We ran G0W0@r²SCAN on CaNa4Sb2 [R-3m, No. 166] (start: r²SCAN) and found that its least direct gap by G0W0 from r2SCAN is 1.82 eV and its excess of the least direct gap over the band gap by G0W0 from r2SCAN is 0.03 eV.
When Na2TeO3 [Cm, No. 8] is calculated with G0W0@r²SCAN, the least direct gap by G0W0 from r2SCAN is 5.47 eV and the excess of the least direct gap over the band gap by G0W0 from r2SCAN is 0.42 eV.
We ran G0W0@r²SCAN on InAuSe2 [Pccm, No. 49] (start: r²SCAN) and found that its least direct gap by G0W0 from r2SCAN is 2.76 eV and its excess of the least direct gap over the band gap by G0W0 from r2SCAN is 0.62 eV.
When TaScSr2O6 [P2_1/c, No. 14] is calculated with G0W0@r²SCAN, the least direct gap by G0W0 from r2SCAN is 5.82 eV and the excess of the least direct gap over the band gap by G0W0 from r2SCAN is 0.03 eV.
When Ne2MoS2 [P-3m1, No. 164] is calculated with G0W0@r²SCAN, the least direct gap by G0W0 from r2SCAN is 1.93 eV.
When BeNaF3 [P2_13, No. 198] (start: r²SCAN) is calculated with G0W0@r²SCAN, the least direct gap by G0W0 from r2SCAN is 12.26 eV and the excess of the least direct gap over the band gap by G0W0 from r2SCAN is 0.03 eV.
We ran G0W0@r²SCAN on Al2BeS4 [I-4, No. 82] and found that its least direct gap by G0W0 from r2SCAN is 4.82 eV and its excess of the least direct gap over the band gap by G0W0 from r2SCAN is 0.03 eV.
We ran G0W0@r²SCAN on CdLuCI [P-3m1, No. 164] (start: r²SCAN) and found that its least direct gap by G0W0 from r2SCAN is 2.13 eV and its excess of the least direct gap over the band gap by G0W0 from r2SCAN is 0.00 eV.
When ReNaN2 [P6_3/mmc, No. 194] (start: r²SCAN) is calculated with G0W0@r²SCAN, the least direct gap by G0W0 from r2SCAN is 2.79 eV and the excess of the least direct gap over the band gap by G0W0 from r2SCAN is 1.78 eV.
Experiment gives Si0.2Ge0.8 (hexagonal (lonsdaleite, 2H) random alloy, P63/mmc) a band gap of 0.57 eV (nanostructure, 4 K, photoluminescence). We ran G0W0@r²SCAN on Ge4Si [I4_1/a, No. 88] (start: r²SCAN) and found that its least direct gap by G0W0 from r2SCAN is 1.59 eV and its excess of the least direct gap over the band gap by G0W0 from r2SCAN is 0.46 eV.
When InTeI [P3m1, No. 156] (start: r²SCAN) is calculated with G0W0@r²SCAN, the least direct gap by G0W0 from r2SCAN is 2.35 eV and the excess of the least direct gap over the band gap by G0W0 from r2SCAN is 0.00 eV.
We ran G0W0@r²SCAN on ScCsO2 [Pna2_1, No. 33] and found that its least direct gap by G0W0 from r2SCAN is 5.88 eV and its excess of the least direct gap over the band gap by G0W0 from r2SCAN is 0.00 eV.
We ran G0W0@r²SCAN on 1T-Sc2CCl2 and found that its least direct gap by G0W0 from r2SCAN is 2.24 eV and its excess of the least direct gap over the band gap by G0W0 from r2SCAN is 0.28 eV.
When ScZr2O5Br [P21/m] is calculated with G0W0@r²SCAN, the least direct gap by G0W0 from r2SCAN is 4.97 eV and the excess of the least direct gap over the band gap by G0W0 from r2SCAN is 0.05 eV.
When NaBS2O8 [P222, No. 16] is calculated with G0W0@r²SCAN, the least direct gap by G0W0 from r2SCAN is 10.18 eV and the excess of the least direct gap over the band gap by G0W0 from r2SCAN is 0.17 eV.
When LiPF6 [P312, No. 149] (start: r²SCAN) is calculated with G0W0@r²SCAN, the least direct gap by G0W0 from r2SCAN is 14.18 eV and the excess of the least direct gap over the band gap by G0W0 from r2SCAN is 0.21 eV.
We ran G0W0@r²SCAN on Rb2InGaH4 [Pmma] (start: r²SCAN) and found that its least direct gap by G0W0 from r2SCAN is 1.59 eV and its excess of the least direct gap over the band gap by G0W0 from r2SCAN is 0.00 eV.
When SrZnSnSe4 [I222] (start: r²SCAN) is calculated with G0W0@r²SCAN, the least direct gap by G0W0 from r2SCAN is 3.20 eV and the excess of the least direct gap over the band gap by G0W0 from r2SCAN is 0.29 eV.
When TiAlKO4 [Pnn2, No. 34] (start: r²SCAN) is calculated with G0W0@r²SCAN, the least direct gap by G0W0 from r2SCAN is 7.75 eV and the excess of the least direct gap over the band gap by G0W0 from r2SCAN is 0.07 eV.
When SnSi3S8 [P1, No. 1] (start: r²SCAN) is calculated with G0W0@r²SCAN, the least direct gap by G0W0 from r2SCAN is 4.26 eV and the excess of the least direct gap over the band gap by G0W0 from r2SCAN is 0.05 eV.
We ran G0W0@r²SCAN on LaCaNaN2 [P3m1, No. 156] and found that its least direct gap by G0W0 from r2SCAN is 2.72 eV and its excess of the least direct gap over the band gap by G0W0 from r2SCAN is 0.00 eV.
When NbLi3O4 [Cmcm, No. 63] (start: r²SCAN) is calculated with G0W0@r²SCAN, the least direct gap by G0W0 from r2SCAN is 5.16 eV and the excess of the least direct gap over the band gap by G0W0 from r2SCAN is 0.10 eV.
We ran G0W0@r²SCAN on SrNaAs [Pnma, No. 62] and found that its least direct gap by G0W0 from r2SCAN is 2.10 eV and its excess of the least direct gap over the band gap by G0W0 from r2SCAN is 0.00 eV.
When VSbO4 [P2_1/m, No. 11] is calculated with G0W0@r²SCAN, the least direct gap by G0W0 from r2SCAN is 3.99 eV and the excess of the least direct gap over the band gap by G0W0 from r2SCAN is 0.23 eV.
When CaSnN2 (R-3m) is measured, the band gap is 2.3 eV (UV-vis diffuse reflectance). We ran G0W0@r²SCAN on CaSnN2 [R-3m] (start: r²SCAN) and found that its least direct gap by G0W0 from r2SCAN is 2.87 eV and its excess of the least direct gap over the band gap by G0W0 from r2SCAN is 0.04 eV.
When Ti2LuNaO6 [Pmn2_1, No. 31] is calculated with G0W0@r²SCAN, the least direct gap by G0W0 from r2SCAN is 4.45 eV and the excess of the least direct gap over the band gap by G0W0 from r2SCAN is 0.06 eV.
We ran G0W0@r²SCAN on MgSb2O4 [P42/mbc] (start: r²SCAN) and found that its least direct gap by G0W0 from r2SCAN is 4.15 eV and its excess of the least direct gap over the band gap by G0W0 from r2SCAN is 0.00 eV.
When AlBeAsTe [Pca2_1, No. 29] (start: r²SCAN) is calculated with G0W0@r²SCAN, the least direct gap by G0W0 from r2SCAN is 3.04 eV and the excess of the least direct gap over the band gap by G0W0 from r2SCAN is 0.03 eV.
We ran G0W0@r²SCAN on PdSeO4 [C2/c, No. 15] (start: r²SCAN) and found that its least direct gap by G0W0 from r2SCAN is 3.56 eV and its excess of the least direct gap over the band gap by G0W0 from r2SCAN is 0.13 eV.
We ran G0W0@r²SCAN on HfThTe5 [P2_1/m, No. 11] (start: r²SCAN) and found that its least direct gap by G0W0 from r2SCAN is 1.25 eV and its excess of the least direct gap over the band gap by G0W0 from r2SCAN is 0.10 eV.
We ran G0W0@r²SCAN on NbI2Br2 [Cm] (start: r²SCAN) and found that its least direct gap by G0W0 from r2SCAN is 1.48 eV and its excess of the least direct gap over the band gap by G0W0 from r2SCAN is 0.00 eV.
When Cd2Ba3Sb2Te2 [P-3m1, No. 164] (start: r²SCAN) is calculated with G0W0@r²SCAN, the least direct gap by G0W0 from r2SCAN is 0.87 eV and the excess of the least direct gap over the band gap by G0W0 from r2SCAN is 0.00 eV.